Calculated properties

We ran r2SCAN+rVV10 on C17H17N3O2 [P-1] and found that its heat of formation is -0.03 eV/atom.
When K2O2 [Cmce] (at 300 K) is calculated with r2SCAN, the force from third-order IFCs as % of that from second-order IFCs at classical thermal displacements is 28, the % of heat-carrying phonon scattering from 4ph processes is 12 and the 100 × κ_C/(κ_P + κ_C) is 8.
We ran r2SCAN on Gd2MoO6 [I41/acd] and found that its hull distance is 9 meV atom⁻¹, its cohesive energy per atom is 6.55 eV/atom and its volumetric mass density is 7.00 g/cm³.
When In2S2Te [I41md] is calculated with PBEsol, the orientationally averaged refractive index in the long-wavelength limit is 2.470.
We ran r2SCAN on CaHgO2 [R-3m] (at 600 K) and found that its upper cut-off frequency enclosing 50% of the integrated spectral thermal conductivity κ(ω) is 62 1/cm and its upper cut-off frequency enclosing 90% of the integrated spectral thermal conductivity κ(ω) is 197 1/cm.
When a dilute Cu solute in G-phase MnAl12 is calculated with r2SCAN (remark: it replaces Al; with a chemical potential of 0.0 eV for the replaced atom), the heat of solution ΔH_sol from the pure element is 0.17 eV.
We ran r2SCAN on Ta2C on Ge(001) and found that its areal energy density of the interface is 1.36 J m⁻².
When CuWO4 [P-1] (at 600 K) is calculated with r2SCAN, the lattice thermal conductivity κ_L of an individual 100 nm crystallite along the a axis is 2.0 W m-1 K-1, the intragranular κ_lat along the b axis (grain size 100 nm) is 2.7 W m-1 K-1 and the c-axis lattice thermal conductivity of a single 100 nm grain is 2.2 W m-1 K-1.
When AgZnInSe3 [Cm] is calculated with Boltzmann equation in r2SCAN+rVV10, the coherence fraction κ_C/(κ_P + κ_C) at 300 K from r2SCAN BTE calculations is 7.74 %, the max-to-min anisotropy ratio of the phonon thermal conductivity at 300 K from r²SCAN BTE calculations is 1.26, the r2SCAN BTE phonon thermal conductivity κ_ph in the direction of poorest heat conduction at 300 K is 1.26 W m-1 K-1, the average phonon linewidth-to-frequency ratio at 300 K from the Boltzmann transport equation with r2SCAN is 4.64 % and the r2SCAN BTE lattice thermal conductivity at 300 K, averaged over x, y and z is 1.38 W m-1 K-1.
When beta-NaFeO2-type MgSiN2 is calculated with r2SCAN+rVV10, the magnetic moment per atom is 0.00 Bohr magnetons per atom.
We ran r2SCAN on ErHg2 [P6/mmm] and found that its unscreened Drude ħω_p is 5.74 eV, its minimum unscreened plasma energy over polarizations is 4.95 eV, its lowest bulk plasmon energy is 7.47 eV, its −ε′/ε″ (633 nm) is 0.28, its solar absorptance of an opaque sample is 39 % and its visible light transmittance of a 10 nm film is 30 %.
When Mg2Cd8Sb3As17 [C2] is calculated with r2SCAN+rVV10, the volumetric mass density is 5.60 g/cm³, the formation energy with respect to competing phases is 25 meV atom⁻¹ and the cohesive energy per atom is 2.66 eV/atom.
We ran mBEEF on RbScGeCl6 [P312] and found that its heat of formation is -1.90 eV/atom.
When Ga3BP3As [Amm2] is calculated with r2SCAN, the volumetric mass density is 4.342 g/cm³, the mean NN distance is 2.185 Å, the lattice parameter a is 3.740 Å, the b-axis length is 7.459 Å, the unit-cell parameter c is 10.63 Å and the mean bond length between the As site and its 4 nearest neighbours is 2.346 Å.
We ran r2SCAN+rVV10 on Fr2CuI4 [P21/m] and found that its magnetic moment per atom is 0.00 Bohr magnetons per atom.
When Sc2Al [P63/mmc] is calculated with r2SCAN, the modulus of rigidity (G) is 50.8 GPa, the tensile modulus is 124 GPa, the Poisson's ratio σ is 0.22, the volumetric mass density is 3.04 g/cm³, the incompressibility K is 73.2 GPa and the elastic anisotropy (universal index) is 0.16.
When Er5NiPb3 [P63/mcm] is calculated with r2SCAN, the real part of the dielectric function at 633 nm is 2.4 and the imaginary permittivity ε″ at 633 nm is 17.
We ran r2SCAN with HSE06 band edges on a missing Al atom in AlV3O9 [C2/c] and found that its E(3+/2+) - E_VBM is 0.49 eV and its E_CBM - E(3+/2+) is 3.41 eV.
We ran a test of r2SCAN+U's magnetic order (no splitting calculated) on VO2 [F-43m] (remark: not an altermagnet) and found that its mean AM spin splitting at the HSE06 level is 0.000 eV.
When a B dopant on a C site complexed with F at an interstitial site in 4H-SiC is calculated with r2SCAN (remark: B_C–F_i(+4) may not be converged), the metastable E(4+/3+) - E_VBM is 0.34 eV.
We ran r2SCAN on ThBe13 [Fm-3c] and found that its wavelength of the dip in R(λ) is 600 nm and its reflectance at the dip minimum is 47 %.
When V2WMo(110) [F-43m] is calculated with r2SCAN, the surface energy per unit area is 3.01 J m⁻².
We ran r2SCAN on SrAu2ZnSi [I-4m2] and found that its resistivity–mean free path product along the worst axis is 31.3 ×10⁻¹⁶ Ω m².
When Sc5Si3 on Ge(111) is calculated with r2SCAN, the areal energy density of the interface is -0.0173 J m⁻².
We ran r2SCAN on Y2RhCuAl4 [Amm2] and found that its Im ε_inter at ħω = 3 eV is 11 and its Im ε_inter at ħω = 5 eV is 8.1.
When Ho2CdS4 spinel is calculated with r2SCAN+rVV10 (remark: 4f levels left out), the hull distance is 4 meV atom⁻¹ and the volumetric mass density is 5.47 g/cm³. In experiments on it, the density is 5.28 g/cm³ (spinel, directly measured density).
We ran r2SCAN+U+rVV10 on Tl3CuMn2Cl8 [P-3m1] and found that its hull distance is 106 meV atom⁻¹, its volumetric mass density is 4.73 g/cm³ and its energy of formation including the spin-orbit interaction is -1.161 eV/atom.
We ran r2SCAN, from the Fermi surface on Pt2Au4Ga [I4/mmm] and found that its mean free-carrier plasma frequency ω_pl is 7.57 eV.
We ran r2SCAN on La6Pd2Sn [Immm] and found that its DOS at the Fermi level is 0.93 per eV per atom.
When Hf2TiTaN [P4/mmm] is calculated with rev-vdW-DF2, the DOS near E_F (about ±0.2 eV) is 0.645 states/eV per atom.
When Ni2In-type SrF2 is calculated with LDA, the cell volume per atom is 13.0 Å³ per atom. In experiments on SrF2 (Fm-3m), the volume is 15.54 Å³/atom (diffraction).
When Ti4NbN [C2/c] is calculated with r2SCAN, the elastic modulus c11 is 238 GPa, the elastic modulus c12 is 88.2 GPa, the elastic modulus c13 is 100 GPa, the elastic modulus c22 is 222 GPa, the elastic modulus c23 is 135 GPa and the elastic modulus c33 is 240 GPa.